Simulation summary

compound; symmetry; case; theory; remark; result; expt.
cubic Laves phase YAl₂; -; -; PBE; -; D(E) averaged from about 0.2 eV below to about 0.2 eV above E_F 0.587 states/eV per atom; -
Li₃Ga₂; No. 166; +1.8% shear, axes [0001] and [11-20]; RPBE+SOC; -; D(E) averaged from about 0.2 eV below to about 0.2 eV above E_F 0.182 states/eV per atom; -
rutile-type IrO₂; -; -; LDA; -; D(E) averaged from about 0.2 eV below to about 0.2 eV above E_F 0.491 states/eV per atom; -
TaMoN; No. 129; -; WC; -; D(E) averaged from about 0.2 eV below to about 0.2 eV above E_F 0.253 states/eV per atom; -
AgIn; No. 164; -; PBEsol; -; "D(E) averaged from about 0.2 eV below to about 0.2 eV above E_F 0.339 states/eV per atom; average Fermi velocity 10.19 10⁵ m/s; polarization-averaged intraband plasma energy 8.599 eV; intraband plasma energy for polarisation parallel to the basal plane 8.939 eV; ħω_p,c 7.877 eV; orientationally averaged ρλ figure of merit 8.909 10⁻¹⁶ Ω m²"; -
WRuN; No. 129; -; PBE; -; D(E) averaged from about 0.2 eV below to about 0.2 eV above E_F 0.716 states/eV per atom; -
Rb2PdAgF6; I4/mmm; (100) surface, 6.1 Å film; PBEsol; -; D(E) averaged from about 0.2 eV below to about 0.2 eV above E_F 0.381 states/eV per atom; -
W2BSi; P-6m2; -; r2SCAN; -; "D(E) averaged from about 0.2 eV below to about 0.2 eV above E_F 0.554 states/eV per atom; average Fermi velocity 3.899 10⁵ m/s; Voigt–Reuss–Hill shear modulus 83.27 GPa; polycrystalline Young's modulus (Hill) 226.3 GPa; C11 306.3 GPa; C12 258.2 GPa"; -
cubic Laves phase HfZn₂; -; biaxially strained by +1.6% in the (001) plane, cell otherwise fixed; PBEsol; -; "D(E) averaged from about 0.2 eV below to about 0.2 eV above E_F 1.136 states/eV per atom; polarization-averaged intraband plasma energy 3.908 eV; intraband plasma energy for polarisation parallel to the basal plane 4.007 eV; ħω_p,c 3.700 eV; orientationally averaged ρλ figure of merit 9.364 10⁻¹⁶ Ω m²; resistivity–mean free path product in the basal plane 8.694 10⁻¹⁶ Ω m²"; -
rock-salt ZrC; Fm-3m; -; PBE; -; "D(E) averaged from about 0.2 eV below to about 0.2 eV above E_F 0.151 states/eV per atom; average Fermi velocity 5.602 10⁵ m/s; polarization-averaged intraband plasma energy 3.170 eV; orientationally averaged ρλ figure of merit 31.49 10⁻¹⁶ Ω m²"; -
B2 ScRu; Pm-3m; -; LDA; -; "D(E) averaged from about 0.2 eV below to about 0.2 eV above E_F 0.852 states/eV per atom; average Fermi velocity 5.503 10⁵ m/s; Voigt–Reuss–Hill shear modulus 59.81 GPa; polycrystalline Young's modulus (Hill) 160.4 GPa; C11 277.1 GPa; C12 113.3 GPa"; Young's modulus 155 GPa (B2)
MoTi₂N₃; No. 139; -; PBEsol; -; "D(E) averaged from about 0.2 eV below to about 0.2 eV above E_F 0.499 states/eV per atom; Voigt–Reuss–Hill shear modulus 148.0 GPa; polycrystalline Young's modulus (Hill) 385.0 GPa; C11 520.8 GPa; C12 306.8 GPa; C13 141.1 GPa"; -
InGaAsSb; P4mm; -; optB88-vdW; -; "D(E) averaged from about 0.2 eV below to about 0.2 eV above E_F 0.386 states/eV per atom; average Fermi velocity 7.562 10⁵ m/s"; -
Mo₂SiP; No. 187; -; PBE; -; "D(E) averaged from about 0.2 eV below to about 0.2 eV above E_F 0.472 states/eV per atom; average Fermi velocity 4.278 10⁵ m/s"; -
rock-salt TiN; -; -; RPBE; -; "D(E) averaged from about 0.2 eV below to about 0.2 eV above E_F 0.444 states/eV per atom; average Fermi velocity 6.749 10⁵ m/s; polarization-averaged intraband plasma energy 7.488 eV; orientationally averaged ρλ figure of merit 6.147 10⁻¹⁶ Ω m²"; plasma energy 7 eV
NiIr3; P4/mmm; -; PBEsol; -; "D(E) averaged from about 0.2 eV below to about 0.2 eV above E_F 1.118 states/eV per atom; average Fermi velocity 4.070 10⁵ m/s; Voigt–Reuss–Hill shear modulus 195.3 GPa; polycrystalline Young's modulus (Hill) 491.9 GPa; C11 637.1 GPa; C12 177.3 GPa"; -
Ti₂Ag; No. 139; -1.5% equibiaxial strain in (001); PBE; -; "D(E) averaged from about 0.2 eV below to about 0.2 eV above E_F 0.780 states/eV per atom; average Fermi velocity 3.096 10⁵ m/s; ΔE vs. the undeformed cell 2.279 meV/atom; average of the two in-plane principal stresses (tension taken as positive) -1.140 GPa"; -
TiO; No. 194; -; r2SCAN; -; "D(E) averaged from about 0.2 eV below to about 0.2 eV above E_F 0.398 states/eV per atom; average Fermi velocity 3.624 10⁵ m/s"; -
WTiC₂; No. 187; -; r2SCAN; -; "D(E) averaged from about 0.2 eV below to about 0.2 eV above E_F 0.553 states/eV per atom; average Fermi velocity 2.707 10⁵ m/s; polarization-averaged intraband plasma energy 3.565 eV; intraband plasma energy for polarisation parallel to the basal plane 3.916 eV; ħω_p,c 2.731 eV; orientationally averaged ρλ figure of merit 13.13 10⁻¹⁶ Ω m²"; -
bct In; -; 1.5 GPa; r2SCAN; doubtful; "D(E) averaged from about 0.2 eV below to about 0.2 eV above E_F 0.417 states/eV per atom; average Fermi velocity 15.85 10⁵ m/s; polarization-averaged intraband plasma energy 10.97 eV; intraband plasma energy for polarisation parallel to the basal plane 10.96 eV; ħω_p,c 10.98 eV; orientationally averaged ρλ figure of merit 6.944 10⁻¹⁶ Ω m²"; In (I4/mmm) at ambient pressure: plasma energy 10.9 eV (unrestricted Drude plus two-Lorentz fit)
ordered Hf₀.₇₅Zr₀.₂₅N; No. 187; -; r2SCAN; -; "D(E) averaged from about 0.2 eV below to about 0.2 eV above E_F 0.244 states/eV per atom; Voigt–Reuss–Hill shear modulus 168.5 GPa; polycrystalline Young's modulus (Hill) 419.1 GPa; C11 539.0 GPa; C12 149.0 GPa; C13 127.0 GPa"; -
CsCl-type TiRu; -; -; PBE+SOC; -; "D(E) averaged from about 0.2 eV below to about 0.2 eV above E_F 0.256 states/eV per atom; average Fermi velocity 7.012 10⁵ m/s"; -
VNb₂CN₂; No. 187; -; r2SCAN; -; "D(E) averaged from about 0.2 eV below to about 0.2 eV above E_F 0.411 states/eV per atom; Voigt–Reuss–Hill shear modulus 191.2 GPa; polycrystalline Young's modulus (Hill) 475.9 GPa; C11 551.1 GPa; C12 200.4 GPa; C13 121.3 GPa"; -
HfVB₂; No. 123; -; PBEsol; -; "D(E) averaged from about 0.2 eV below to about 0.2 eV above E_F 0.376 states/eV per atom; average Fermi velocity 6.171 10⁵ m/s; Voigt–Reuss–Hill shear modulus 118.6 GPa; polycrystalline Young's modulus (Hill) 296.8 GPa; C11 346.4 GPa; C12 180.8 GPa"; -